{"compound": "orthorhombic dicalcium ferrite", "space_group": "Fmmm, #69", "method": "r²SCAN+U", "average volume per atom [A^3/atom]": 12.5, "experiment": "Ca2Fe2O5 (Pnma): volume = 12.46 Å³/atom (300 K, diffraction)"}
{"compound": "tetragonal Ti2NiPt2CuAl2", "space_group": "P-4m2, #115", "method": "DFT-r2SCAN", "crystal density [g cm⁻³]": 9.74}
{"compound": "tetragonal AgCu2NbSe4", "space_group": "P-42m, #111", "system": "F(Se) defect, in the growth limit that most favours this defect", "method": "r²SCAN+rVV10 with HSE06 band edges", "E_form (EF at midgap) [eV]": 2.49}
{"compound": "orthorhombic Pt5NiCu6", "space_group": "Immm, #71", "system": "neutral Va(Pt) defect (site 3 of 3), 36-atom cell, chemical potentials of the pure elements", "method": "MS-PBEl", "remark": "doubtful: it includes the strain energy of another functional's geometry", "ΔEf [eV]": 1.75}
{"compound": "monoclinic C16H20N2O2", "space_group": "P21, #4", "method": "r²SCAN+rVV10", "E above hull [meV per atom]": 155, "cohesive energy per atom [eV atom⁻¹]": 4.80, "crystal density [g cm⁻³]": 1.33}
{"compound": "UPtSn", "space_group": "F-43m", "method": "DFT-r2SCAN", "density of states at the Fermi energy [per eV per atom]": 0.31}
{"compound": "monoclinic Rb2AgYCl6", "space_group": "P21/c, #14", "method": "r²SCAN+rVV10", "electron band mass [m_0]": 0.84}
{"compound": "Cd(0001) on ZrO2(110) (polar orthorhombic hafnia structure)", "method": "r²SCAN+rVV10", "interfacial separation [angstrom]": 2.59}
{"compound": "LaInGe2", "space_group": "P42mc", "method": "DFT-r2SCAN", "real part of the relative permittivity at 633 nm": 2.1, "absorptive part ε2 of the complex permittivity for 633 nm light": 24}
{"compound": "a-Si0.873N0.127:H (37 at.% H, mass density 2.264 g cm⁻³)", "method": "r²SCAN+rVV10", "remark": "a learned potential made the glass; this method failed its lab check; its conductivities tend to be low", "AF thermal conductivity at room temperature [W m-1 K-1]": 0.599, "Dth at room temperature [mm²/s]": 0.309}
{"compound": "rhombohedral Cu6Au12Ge", "space_group": "R-3, #148", "method": "DFT-r2SCAN", "unscreened plasma frequency [eV]": 5.09, "vF,rms [×10⁵ m/s]": 7.44, "ρ0 × λ [×10⁻¹⁶ Ω m²]": 15.0, "plasma frequency along the direction where it is lowest [eV]": 4.61, "maximum plasma frequency [eV]": 5.32, "resistivity × MFP along the best axis [×10⁻¹⁶ Ω m²]": 13.9}
{"compound": "orthorhombic Ba3SrIn", "space_group": "Pmma, #51", "method": "DFT-r2SCAN", "Ba 5d partial density of states at the Fermi level per eV per Ba atom": 0.48, "Sr 4d partial density of states at the Fermi level per eV per Sr atom": 0.42, "In 5s partial density of states at the Fermi level per eV per In atom": 0.022, "In 5p partial density of states at the Fermi level per eV per In atom": 0.66}
{"compound": "monoclinic BaIn2O4", "space_group": "P21/m, #11", "system": "Ni(In) defect, Wyckoff 2e, x = 0.84, y = 0.25, z = 0.89", "method": "r²SCAN with HSE06 band edges", "E(0/+1) - E_VBM [eV]": 1.45, "E_CBM - E(0/+1) [eV]": 2.26, "E(-1/0) - E_VBM [eV]": 2.17, "E_CBM - E(-1/0) [eV]": 1.53}
{"compound": "cubic RbRaYWO6", "space_group": "F-43m, #216", "method": "DFT-r2SCAN", "shear modulus of elasticity [GPa]": 84, "Young modulus [GPa]": 211}
{"compound": "triclinic C17H10AgF5N4O2", "space_group": "P-1, #2", "method": "r²SCAN+rVV10", "calculated direct gap Eg^dir [eV]": 1.69}
{"compound": "orthorhombic Y6PdS4", "space_group": "Cmcm, #63", "method": "DFT-r2SCAN", "Y 4d partial density of states at the Fermi level per eV per Y atom": 0.67, "Pd 4d partial density of states at the Fermi level per eV per Pd atom": 0.14, "S 3p partial density of states at the Fermi level per eV per S atom": 0.075}